First-principles data

Experimentally, BiNbO4 (Pnna) has a band gap of 3.08 eV (powder, diffuse reflectance). Experimentally, BiNbO4 (P-1) has a band gap of 3.36 eV (powder, diffuse reflectance). With DFT (r2SCAN), we obtain for α-BiNbO4 a calculated minimum direct band gap of 3.54 eV and a bandgap calculated with spin–orbit coupling (SOC) of 3.24 eV. Calculations on a (0 0 1) slab of ordered Mg0.5Cd0.5SiAs2 [I-4, #82] (terminated by a half-occupied layer of As, with CdSi beneath, from the bulk band edges) with hybrid DFT (HSE06) yield a surface EA of 3.82 eV. Calculations on Ti2Ir3In2 [R-3m] with DFT (r2SCAN) yield an EFG Vzz (Ti) of 4.88 ×10²¹ V/m², an EFG asymmetry (Ti) of 0.00, a modulus of the titanium nuclear quadrupole coupling e²Qq/h of 29.1 MHz, a position of the highest-frequency peak in the titanium NQR spectrum of 6.24 MHz, an EFG Vzz (In) of -6.39 ×10²¹ V/m² and an EFG asymmetry (In) of 0.00. Calculations on Ru2ZnSb [Fm-3m, #225] with DFT (r2SCAN) yield a stiffness matrix element C11 of 352 GPa, a stiffness matrix element C12 of 140 GPa and a stiffness matrix element C44 of 96.8 GPa. Calculations on SrScAlTiO6 [P21, #4] with DFT (r2SCAN) yield a clamped-ion permittivity ε∞ computed with the r2SCAN functional of 4.67. With DFT (r2SCAN), we obtain for CaY2Ni4In2 [C2/m, #12] a real part of the dielectric constant at a wavelength of 633 nm of -3.3 and an optical dielectric constant (imaginary part, 633 nm) of 15. With r²SCAN shifted to the HSE06 gap, we obtain for Li2EuGeSe3S [Cm, #8] a calculated absorption onset relative to the band gap of 0.09 eV, a direct absorption onset at α = 10 μm⁻¹ of 2.74 eV, an optical absorption coefficient for vertical transitions at a wavelength of 589 nm of 3.6 per μm and a η_max of an ideal 0.5 μm thick solar cell (direct transitions only) of 20.9 %. With HSE06 + spin-orbit coupling, we obtain for free holes in ScAl(BO3)2 [R-3, #148] a S (600 K, doping 1e+18 cm⁻³) of 797 μV K⁻¹, a S (600 K, doping 1e+19 cm⁻³) of 599 μV K⁻¹, a S (600 K, doping 1e+20 cm⁻³) of 403 μV K⁻¹ and a S (600 K, doping 1e+21 cm⁻³) of 225 μV K⁻¹. With r²SCAN+U, we obtain for Ni2MnGeO6 [R3, #146] an electron band mass of 2.10 m0. Calculations on β-Ga2O3(100) with a V2C overlayer with DFT (r2SCAN) yield an energy per unit interface area of -1.04 J/m2. With DFT (r2SCAN), we obtain for P on Si's site next to S on O's site in α-quartz SiO2 [P3221] a (2+/+) defect level above the top of the valence band of -0.63 eV. Calculations on CuCdAlTe3 [Cm, #8] with a thermal average over PBEsol's bands (fitted to HSE06's, with spin-orbit coupling) yield a m*_cond (electrons, HSE06 bands) of 0.149 m0. With r²SCAN+rVV10, we obtain for CuOs2F12 [P-1, #2] an energy above the convex hull of 0.0 meV/atom, an E_coh of 4.10 eV/atom, a volumetric mass density of 5.91 g cm⁻³ and a spin-orbit-corrected formation energy per atom of -1.971 eV/atom. With DFT (r2SCAN), we obtain for La2Al3Si4 [Cmce, #64] a stiffness matrix element C44 of 65.0 GPa, a stiffness matrix element C55 of 54.5 GPa and a stiffness matrix element C66 of 56.9 GPa. Calculations on K2Ni(NO3)4 [Cc, #9] with r²SCAN+U yield a mean K Bader volume of 20.2 Å^3, a mean Ni Bader volume of 9.2 Å^3, a mean N Bader volume of 5.6 Å^3 and a mean O Bader volume of 15.1 Å^3. With DFT (r2SCAN), we obtain for Pd3PtSn [Pnma] a g(EF) of 0.38 per eV per atom. With r²SCAN+rVV10 with HSE06 band edges, we obtain for P63mc BeO(10-10) on Cmme Pb2OClF(001) an Ev(BeO) - Ev(Pb2OClF) of -0.945 eV and an Ec(BeO) - Ec(Pb2OClF) of 5.31 eV. With DFT (LDA), we obtain for Cs2SbOCl5 [I4mm] an electron band mass of 0.66 m0. Calculations on La2MnRhSi4 [Amm2, #38] with DFT (r2SCAN) yield an electron occupation of the 4d subshell per rhodium atom of 8.4, a DOS-weighted average of E − EF over occupied Rh 4d states of -2.99 eV, an electron occupation of the 3p subshell per silicon atom of 2.9 and a DOS-weighted average of E − EF over occupied Si 3p states of -3.51 eV. Experiment gives CeN (Fm-3m) a = 5.019 Å (NaCl type, 298 K). With vdW-DF2, we obtain for CeN [Fm-3m] a cell length a of 5.224 Å. Calculations on TbCuPb [P63mc] with hybrid DFT (HSE06) yield a Seebeck coefficient S (undoped, DOS scattering, 300 K) of 10 μV K⁻¹, a Seebeck coefficient S (undoped, DOS scattering, 600 K) of 25 μV K⁻¹ and a Seebeck coefficient S (undoped, DOS scattering, 900 K) of 36 μV K⁻¹. With DFT (r2SCAN), we obtain for Ba3CaIrO6 [R-3c, #167] a distance between the nearest iridium and oxygen atoms of 2.06 Å, a distance between the nearest calcium and oxygen atoms of 2.35 Å and a distance between the nearest barium and oxygen atoms of 2.69 Å. Calculations on K2PdS2 [Immm, #71] with r²SCAN shifted to the HSE06 gap yield a calculated absorption onset relative to the band gap of 0.62 eV, a direct absorption onset at α = 10 μm⁻¹ of 3.08 eV, an optical absorption coefficient for vertical transitions at a wavelength of 589 nm of 0.00 per μm and a η_max of an ideal 0.5 μm thick solar cell (direct transitions only) of 4.6 %. Calculations on the (010) surface of MgCd2Se2S [Imm2] with r²SCAN+rVV10 yield a surface formation energy of 0.57 J/m2. With r²SCAN+U, we obtain for Y2MgMnO6 [P21/c, #14] (for T = 600 K) a lattice thermal conductivity (kL) of 3.6 W/(m K), an isotopically pure lattice thermal conductivity of 3.6 W/(m K), a κL at 100 nm grain size of 2.9 W/(m K), a lattice heat diffusivity of 1.0 mm²/s, a CV per unit volume of 3.52 MJ/(m³ K) and an anharmonic phonon linewidth as a percentage of phonon frequency (weighted by heat capacity) of 3.5. Calculations on MgPtIrO6 [P-31c, #163] with DFT (r2SCAN) yield a volume per atom of 11.1 Å3/atom. Calculations on Rb2CuTaSe4 [Fddd, #70] with TASK yield a calculated direct–fundamental bandgap difference (TASK) of 0.12 eV. Calculations on the (100) surface of La2Pt2In [P4/mbm] (11.8 Å film) with MS0 yield a work function φ of 2.62 eV. Calculations on YIn2SnSe4 [P2/m, #10] with r²SCAN+rVV10 yield an enthalpy of formation of -0.95 eV/atom. Calculations on RbSnAlF6 [P1] (on the lattice of CsSnAlF6) with DFT-PBEsol yield a lowest ω_opt(Γ) (< 0 if imaginary) of 48.54 cm-1, a mean electronic dielectric constant ε∞ of 2.318 and a direction-averaged n(0) of 1.523. Calculations on NaO2I [C2/c, #15] with DFT (r2SCAN) yield a calculated band gap of 1.11 eV. Calculations on TlSc2PuO8 [Cmmm, #65] with r²SCAN shifted to the HSE06 gap yield a calculated absorption onset relative to the band gap of 0.33 eV, a direct absorption onset at α = 10 μm⁻¹ of 3.15 eV, an optical absorption coefficient for vertical transitions at a wavelength of 589 nm of 0.00 per μm and a η_max of an ideal 0.5 μm thick solar cell (direct transitions only) of 6.0 %.